Simulation summary

orthorhombic silicon ditelluride (SiTe2) (#72), (1 1 0) slab, top layer Te, then Te and 2 Si by r²SCAN+rVV10 -> mean in-plane tensile surface stress -0.1 N/m
monoclinic rubidium lanthanum neptunium telluride Rb2LaNpTe4 (#10) by r²SCAN+rVV10 -> E_hull 2 meV atom⁻¹, atomization energy per atom 4.19 eV per atom, density 5.53 g/cm³, ΔH_f (incl. SOC) -1.553 eV per atom
YAlTeO6 (P-31c), Al on Y's site, in the growth that favours it most by r²SCAN with HSE06 band edges (remark: further charges may be stable) -> formation energy (charge +2, Fermi level at VBM) 2.05 eV, formation energy (charge +1, Fermi level at VBM) 1.67 eV, formation energy (charge 0, Fermi level at VBM) 2.90 eV
trigonal SnGeC4 (#164) by SevenNet-l3i5 (machine-learned potential) -> formation energy per atom 0.70 eV per atom
Ag2Ga2TeS3 (C2), Si on Ga's site by DD-RSH-CAM -> E(+1/0) - E_VBM 2.31 eV, E_CBM - E(+1/0) 0.02 eV
Mn2OSe (P3m1), at 1 GPa by DFT (r2SCAN) (remark: doubtful) -> min. optical phonon freq. at Γ (imag. as negative) 53.60 1/cm
Y6CoBi2 (P-62m) by r²SCAN+rVV10 -> occupation n_4d per Y atom 2.1, occupied Y 4d band centre relative to E_F -1.60 eV, occupation n_3d per Co atom 7.8, occupied Co 3d band centre relative to E_F -1.78 eV, occupation n_6s per Bi atom 1.6, occupied Bi 6s band centre relative to E_F -11.38 eV
orthorhombic calcium scandium selenide CaSc3Se4 (#65) by DFT (r2SCAN) -> bare intraband plasma frequency ħω_p 4.39 eV, minimum principal-axis bare plasma energy ħω_p,min 4.21 eV, ħω of the lowest plasmon 2.11 eV, transparency window width above the plasmon energy 0.00 eV, localised surface plasmon Q factor (−ε_1/ε_2) for 633 nm light 0.63, solar absorptance of an opaque sample 48 %
Sr2TeSe2 (I4/mmm), at 3 GPa by DFT (r2SCAN) -> hole conductivity effective mass (directional harmonic mean) 0.523 mₑ
monoclinic InAlBP3 (#8), uniaxial strain ∥ [010]: +2.4% by PBEsol+D3 -> mean atomic volume 18.7 A^3/atom
In2S3 (R-3c) by r²SCAN+rVV10 -> G 28 GPa, Young's modulus E 76 GPa
tetragonal FeCrTeO6 (#102) by r²SCAN+U -> J_s 0.24 T
amorphous Al82Si18 oxide by r²SCAN+rVV10 (remark: a learned potential made the glass) -> site-averaged Al Born charge 2.78 e, site-averaged O Born charge -1.79 e, site-averaged Si Born charge 3.16 e
orthorhombic Ba4SeCl6 (#44) by r²SCAN+rVV10 -> E_hull 53 meV atom⁻¹, atomization energy per atom 4.63 eV per atom, density 4.18 g/cm³
Pm-3m PrHg(110) on Fd-3m Ag2MoO4(110) by r²SCAN+rVV10 (remark: this method failed a lab check: work of separation) -> work of separation 2.54 J/m^2
tetragonal intermetallic TiMo7 (#123) by DFT (r2SCAN) -> absorption cross section per particle volume (C_abs/V) for a small sphere immersed in water, 400 to 700 nm 9.9 μm²/μm³, absorption cross section per particle volume (C_abs/V) for a small sphere immersed in water, 700 to 1350 nm 3.6 μm²/μm³
trigonal strontium calcium palladium phosphide SrCaPd2P2 (#164) by DFT (r2SCAN) -> absorption cross section per particle volume (C_abs/V) for a small sphere immersed in water, 400 to 700 nm 28 μm²/μm³, absorption cross section per particle volume (C_abs/V) for a small sphere immersed in water, 700 to 1350 nm 6.4 μm²/μm³
tetragonal nickel tin germanide Ni12SnGe3 (#123) by DFT (r2SCAN) -> magnetic moment per atom 0.04 μ_B/atom
triclinic AgV2(P2O7)2 (#2) by r²SCAN+U -> compression modulus 80 GPa
monoclinic intermetallic NbFePt3 (#15) by DFT (r2SCAN) -> d_NN(Fe–Pt) 2.69 Å, d_NN(Nb–Pt) 2.72 Å, minimum Pt–Pt interatomic distance 2.75 Å
monoclinic intermetallic La8PtSn2 (#12) by DFT (r2SCAN) -> 11 component of the elastic stiffness tensor in Voigt notation 54.7 GPa, 12 component of the elastic stiffness tensor in Voigt notation 31.0 GPa, 13 component of the elastic stiffness tensor in Voigt notation 27.3 GPa, 22 component of the elastic stiffness tensor in Voigt notation 68.0 GPa, 23 component of the elastic stiffness tensor in Voigt notation 44.1 GPa, 33 component of the elastic stiffness tensor in Voigt notation 53.3 GPa
tetragonal LiYO2 by hybrid DFT (HSE06) -> min. optical phonon freq. at Γ (imag. as negative) -83.39 1/cm
Mn2Sc2O7 (Fd-3m) by r²SCAN+U -> density of states effective mass for electrons 0.99 mₑ, 300 K effective density of conduction-band states N_C 2.5e+19 cm^-3, CB1–CB2 separation within the CBM spin channel 0.00 eV, energy of the opposite-spin conduction band minimum above the CBM 1.06 eV, effective mass of holes 1.3 mₑ, valence-band density-of-states effective mass 3.0 mₑ
monoclinic hafnium oxide (#14), Ca_Hf-Lu_Hf by DFT (r2SCAN) (remark: the host may rearrange around Ca_Hf–Lu_Hf(-1)) -> metastable E(−1/−2) - E_VBM 1.02 eV
β-silicon nitride by DFT (r2SCAN) -> optical dielectric constant 4.00, wavenumber of the softest optical phonon 185 1/cm, highest Γ-point phonon frequency including LO–TO splitting 1145 1/cm, inverse effective dielectric constant (1/ε_∞ − 1/ε_0) 0.1199 [measured: electronic permittivity = 4]
cubic Pd (100) on top of tetragonal Zr3Te (110) by r²SCAN+rVV10 -> work of separation 5.29 J/m^2, smallest cross-interface atomic separation 2.39 Å, work function difference (Pd minus Zr3Te) 1.63 eV
K2MoF6 (P-3m1) by r²SCAN+U -> Curie–Weiss temperature -1.3 K
La2MgAg3In4 (P-4m2) by DFT (r2SCAN) -> lightness (L*) 76, a* (CIELAB colour) 3, CIE 1976 b* coordinate 3, CIELAB chroma C* 4
NbCo2B2 (P21/m) by DFT (r2SCAN) -> unscreened plasma frequency 3.07 eV, rms Fermi velocity ⟨v_F²⟩^(1/2) 2.85 ×10⁵ m/s, product of electrical resistivity ρ and carrier mean free path λ 16.3 ×10⁻¹⁶ Ω m², minimum plasma frequency 2.60 eV, highest plasma frequency ω_p in any direction 3.56 eV, ρλ product along the best axis 14.3 ×10⁻¹⁶ Ω m²
orthorhombic yttrium chromium titanium oxide YCrTiO5 (#55) by r²SCAN+U -> electric field gradient V_zz at Y 6.15 ×10²¹ V/m², quadrupole asymmetry parameter for yttrium 0.91, electric field gradient V_zz at Cr 0.39 ×10²¹ V/m², quadrupole asymmetry parameter for chromium 0.12, magnitude of C_Q(Cr) 1.43 MHz, Cr NQR frequency ν_NQR (highest line) 0.715 MHz
orthorhombic strontium iron scandium oxide Sr2FeScO5 (#36), T = 300 K by r²SCAN+U -> median phonon group velocity (heat-carrying modes, minimum-κ direction) 2.4 km s⁻¹, κ-weighted median phonon lifetime for transport along the least conductive direction 8.5 ps
trigonal barium platinum tungsten oxide BaPtWO6 (#149) by MS1 -> mean atomic volume 15.6 A^3/atom